Simulation summary

Bi2WO6 (bismuth tungsten oxide) (space group Aea2), at p = 6 GPa; r2SCAN; length of lattice vector a 5.431 Å; unit-cell parameter b 15.99 Å; cell length c 5.400 Å; calculated density 9.885 g/cm³; average distance from each atom to its closest neighbor 1.987 Å; longest W–neighbour distance in the first coordination sphere 1.861 Å; vs experiment: Bi2WO6 (Aea2): a = 5.461 Å (nanostructure, powder XRD, on the paper's own axes); Bi2WO6 (Pca21) at ambient pressure: density = 9.5 g/cm³
CaMgYZn (space group F-43m); r2SCAN; length of lattice vector a 7.456 Å
C2N2Te2 (space group P2_12_12_1), at p = 1 GPa; HSE06+D3; length of lattice vector a 5.115 Å; unit-cell parameter b 6.466 Å; cell length c 16.57 Å; calculated density 3.723 g/cm³; average distance from each atom to its closest neighbor 1.458 Å; shortest center-to-vertex distance in the C coordination polyhedron 1.159 Å
Cu2ZnSiSTe3 (space group Cm), arsenic incorporated on the tellurium sublattice (site 1 of 2), 1/12 substitution; r2SCAN; length of lattice vector a 8.021 Å; unit-cell parameter b 8.207 Å; cell length c 7.006 Å; average nearest-neighbor distance at the 4-coordinate dopant site 2.379 Å; ΔV/V (per-atom volumes) -1.607 %
LaIrSi (space group P4/nmm); r2SCAN; length of lattice vector a 4.097 Å; cell length c 7.884 Å; calculated density 9.016 g/cm³; average distance from each atom to its closest neighbor 2.662 Å
B19 TiPd; HSE06; length of lattice vector a 4.522 Å; unit-cell parameter b 2.827 Å; cell length c 4.867 Å; vs experiment: a = 4.56 Å (powder, X-ray diffraction, on the paper's own axes)
RbNaLiAs (space group R3m); HSE06; length of lattice vector a 4.746 Å; cell length c 18.75 Å; calculated density 2.592 g/cm³; average distance from each atom to its closest neighbor 2.941 Å
BiCu3S3 (space group P2_12_12_1); PBE+D3 (remark: it relaxed far from the starting structure); length of lattice vector a 6.271 Å; unit-cell parameter b 7.466 Å; cell length c 10.482 Å; vs experiment: a = 6.716, b = 7.723, c = 10.395 Å (diffraction, on the paper's own axes)
cubic vacancy-ordered double perovskite rubidium hexaiodotellurate(IV); PBE0; length of lattice vector a 11.816 Å
La3Co2Zn2 (space group C2/m); PBEsol; length of lattice vector a 11.19 Å; unit-cell parameter b 3.764 Å; cell length c 7.820 Å; calculated density 7.156 g/cm³; average distance from each atom to its closest neighbor 2.613 Å; β (conventional cell) 110.4 degrees
delafossite copper(I) aluminate (space group R-3m), under uniaxial strain of -1% in the [0001] direction; HSE06; length of lattice vector a 2.859 Å; cell length c 16.79 Å; calculated density 5.138 g/cm³; average distance from each atom to its closest neighbor 1.862 Å; shortest center-to-vertex distance in the Cu coordination polyhedron 1.849 Å; longest Cu–neighbour distance in the first coordination sphere 1.849 Å; vs experiment: unstrained CuAlO2 (delafossite, R-3m): a = 2.854, c = 16.926 Å (single crystal, hexagonal setting, single-crystal X-ray diffraction), density = 5.06 g/cm³
PNO (space group I212121), -1% biaxial strain in the (010) plane; r2SCAN; length of lattice vector a 4.396 Å; unit-cell parameter b 4.772 Å; cell length c 6.945 Å; calculated density 2.780 g/cm³; average distance from each atom to its closest neighbor 1.568 Å; shortest center-to-vertex distance in the O coordination polyhedron 1.588 Å
Tl4Ta2S11 (space group P-1); BEEF-vdW; length of lattice vector a 8.399 Å; unit-cell parameter b 9.209 Å; cell length c 13.654 Å; unit cell angle ∠(b, c) 71.58 degrees; lattice angle β 88.87 degrees; lattice angle γ 84.75 degrees
hP12-WB2 (space group P63/mmc), Li substituting for W, 1 in 16; r2SCAN; length of lattice vector a 3.006 Å; cell length c 13.94 Å; average nearest-neighbor distance at the 10-coordinate dopant site 2.322 Å; ΔV/V (per-atom volumes) -0.403 %
Cd3HgS3Se (space group Cm), indium incorporated on the mercury sublattice, 1/4 substitution; r2SCAN; length of lattice vector a 15.60 Å; unit-cell parameter b 4.235 Å; cell length c 7.296 Å; average nearest-neighbor distance at the 4-coordinate dopant site 2.553 Å; ΔV/V (per-atom volumes) 0.995 %
PtAl5 (space group I4/mcm); r2SCAN; length of lattice vector a 6.362 Å; cell length c 9.932 Å
Pt2SSe2Te (space group P2_1); r²SCAN+rVV10; length of lattice vector a 5.686 Å; unit-cell parameter b 8.542 Å; cell length c 5.877 Å; calculated density 8.235 g/cm³; average distance from each atom to its closest neighbor 2.385 Å; β (conventional cell) 90.79 degrees
ordered Hf0.75Zr0.25Fe (space group P4/mmm); r2SCAN; length of lattice vector a 3.125 Å; cell length c 12.51 Å; calculated density 11.55 g/cm³; average distance from each atom to its closest neighbor 2.702 Å; shortest center-to-vertex distance in the Zr coordination polyhedron 2.725 Å; longest Zr–neighbour distance in the first coordination sphere 2.725 Å
C5H5Cl3Zr (space group P2_1/m), at p = 1.5 GPa; HSE06+D3; length of lattice vector a 6.336 Å; unit-cell parameter b 10.41 Å; cell length c 6.543 Å; calculated density 2.247 g/cm³; average distance from each atom to its closest neighbor 1.443 Å; average distance from the Zr site to its 8 nearest neighbors 2.425 Å
Au9AgIn2 (space group P4/mmm), palladium incorporated on the gold sublattice (site 2 of 4), 1/18 substitution; r2SCAN; length of lattice vector a 4.143 Å; cell length c 12.52 Å; average nearest-neighbor distance at the 12-coordinate dopant site 2.926 Å; ΔV/V (per-atom volumes) -0.870 %
In5SnSb2AsTe (space group P1); r2SCAN; length of lattice vector a 6.503 Å; unit-cell parameter b 7.952 Å; cell length c 7.953 Å; calculated density 5.510 g/cm³; average distance from each atom to its closest neighbor 2.750 Å; shortest center-to-vertex distance in the Sb coordination polyhedron 2.829 Å